crystal & space group & system & method & remark & result & experiment \\
\hline
rhombohedral BiFeO3 & R3c & - & B3LYP & - & volume 13 Å³ per atom & volume 12.36 Å³/atom (296 K, diffraction) \\
K2TlLaBr6 & R3 & - & r2SCAN shifted to the HSE06 gap + SOC & - & refractive index at 589 nm (across c) 1.80; refractive index at 589 nm (along c) 1.78 & - \\
Al1 Ga1 P1 Sb1 & #156 & - & HISS+SOC & - & calculated band gap 0.9 eV & - \\
Bi1 O4 Sc1 & #109 & - & r2SCAN meta-GGA & - & bulk modulus 162 GPa & - \\
famatinite-type In3GaAs4 & I-42m & - & HSE06 hybrid DFT & - & calculated band gap 0.5 eV & In3GaAs4 (alloy, F-43m): band gap 0.57 eV (13 K, photoluminescence) \\
Ga7AlAs8 & F-43m & interstitial As & HSE06 hybrid DFT & - & zero phonon line (hole capture at charge 0) 0.85 eV; relaxation energy (hole capture at charge 0) 0.53 eV & - \\
Nb1 Ni2 Zn1 & #123 & - & DFT (PBEsol) & without LO-TO splitting & highest zone-center phonon 258 cm⁻¹ & - \\
La2 Pt1 Si2 & #12 & H$_\text{i}^{0}$, vs. pure elements, 30 atoms/cell & r2SCAN+SOC & doubtful: it includes the strain energy of another functional's geometry & formation energy -0.7 eV & - \\